DFT results

| formula | symmetry | observed | method | volume [Å³ per atom] |
|---|---|---|---|---|
| ReTa | #221 | - | r2SCAN meta-GGA | 16.2 |
| AsCu$_3$S$_4$ | #26 | AsCu3S4 (Pmn21): volume 18.46 Å³/atom (diffraction) | r2SCAN meta-GGA | 18.2 |
| YSc3S6 | P21/m | - | r2SCAN meta-GGA | 20.4 |
| La2Co3Ru | Cm | - | r2SCAN meta-GGA | 17.6 |
| In$_2$LaRh | #63 | volume 22.85 Å³/atom (diffraction) | r2SCAN meta-GGA | 23.2 |
| AsIn$_6$NP$_4$ | #156 | - | TM | 24.1 |
| Ba3Al6Ge2O16 | C2 | - | r2SCAN meta-GGA | 15.5 |
| GaHf$_2$Ti | #123 | - | DFT (PBEsol) | 18.1 |
| In5AlN3P3 | P3m1 | - | WC | 19.7 |
| La6P5Te | C2/m | - | r2SCAN+rVV10 | 28.6 |
| ordered NaTa$_{0.5}$Nb$_{0.5}$O$_3$ | #44 | - | MACE-MPA-0 (machine-learned potential) | 12.9 |
| LaPRh$_2$Si$_2$ | #139 | - | r2SCAN meta-GGA | 19.2 |